Task: estimate the rVV10 result for Zn7S3Te4 [Imm2].
Answer: calculated smallest direct gap 0.449 eV

Q: What does PBEsol give for K2CaCdBiSb [I212121]?
A: The calculated smallest direct gap is 0.472 eV.

Q: What does evGW@r2SCAN give for Li2H4O2BrI [Pmm2] (+0.5% uniaxial strain along [001])?
A: The calculated smallest direct gap is 7.182 eV.

Q: What does HSE06 give for CsClF6 [R-3m]?
A: The calculated smallest direct gap is 4.741 eV, the shear modulus (Hill average) is 3.98 GPa, the Young's modulus (Hill average) is 10.44 GPa, the elastic constant C11 is 14.69 GPa, the elastic constant C12 is 6.10 GPa and the elastic constant C13 is 6.51 GPa.

Q: What does DD-r2SCANH+SOC give for ordered BeCd0.5Zn0.5Se2 [P3m1]?
A: The calculated smallest direct gap is 2.656 eV.

Task: estimate the MN12-SX result for Rb5AgSOTe [P4mm].
Answer: calculated smallest direct gap 1.518 eV

Task: estimate the LC-ωPBE result for Al4InNPAs3 [Cm] (on the lattice of Al4GaNPAs3).
Answer: calculated smallest direct gap 6.320 eV

Q: What does HSE06 give for MgGa2SiN4 [I-42m] (at 3 GPa)?
A: The calculated smallest direct gap is 4.504 eV.

Task: estimate the HSE06 result for Bi4O7 [P-1] (-3% biaxial strain in the (100) plane).
Answer: calculated smallest direct gap 2.357 eV
When unstrained Bi4O7 (P-1) is measured, the band gap is 1.89 eV (optical gap quoted from earlier work).

Q: What does DD-PBE0 give for Rb2TeBr4 [I4/mmm] (on the lattice of Rb2SeBr4)?
A: The calculated smallest direct gap is 4.045 eV.

Task: estimate the B3PW91 result for rock-salt RbI [Fm-3m].
Answer: calculated smallest direct gap 5.260 eV
As measured, it has a band gap of 6.15 eV (NaCl structure).

Q: What does HSEsol give for CaO2 [Cmcm] (+3% biaxial strain in the (001) plane)?
A: The calculated smallest direct gap is 4.761 eV.

Q: What does HISS+SOC give for SAt [P-1] (on the lattice of SeAt)?
A: The calculated smallest direct gap is 1.935 eV.

Task: estimate the HSE06 result for ordered Sn0.75Ge0.25Se [Cm] (at 1.5 GPa).
Answer: calculated smallest direct gap 1.123 eV

Task: estimate the evGW@r2SCAN result for InPS3Se [P1] (-1.5% uniaxial strain along [001]).
Answer: calculated smallest direct gap 4.026 eV

Q: What does HSE06 give for Ga2LuAlS6 [R3]?
A: The calculated smallest direct gap is 2.141 eV.

Q: What does TASK give for Si4C3Ge [I-42m]?
A: The calculated smallest direct gap is 0.558 eV.

Q: What does B3LYP give for ordered GaP0.4As0.4Sb0.2 [Imm2]?
A: The calculated smallest direct gap is 1.534 eV.

Task: estimate the evGW0@r2SCAN result for LiCa2PSe [P4/mmm] (-4.5% biaxial strain in the (001) plane).
Answer: calculated smallest direct gap 2.834 eV

Q: What does PBEsol give for the (11-20) surface of CsScS2 [P63/mmc] (9.6 Å film)?
A: The calculated smallest direct gap is 1.636 eV.

Task: estimate the HSE06 result for wurtzite InP [P63mc].
Answer: calculated smallest direct gap 1.474 eV
Measurements on InP (P63mc) find a band gap of 1.42 eV (nanostructure, 300 K, photoluminescence).

Task: estimate the PBE0@PBE result for CuAu-ordered In0.5Ga0.5P.
Answer: calculated smallest direct gap 2.305 eV
As measured, In0.5Ga0.5P (alloy, F-43m) has a band gap of 1.9 eV (298 K, direct, random alloy (disordered Ga/In)).

Q: What does PBEsol give for Ba3PtO4 [I4/mmm] (+1% biaxial strain in the (001) plane)?
A: The calculated smallest direct gap is 1.783 eV.

Q: What does HSE06 give for ordered Mg0.5Zn0.5Se [P-4m2] (at 2 GPa)?
A: The calculated smallest direct gap is 3.063 eV.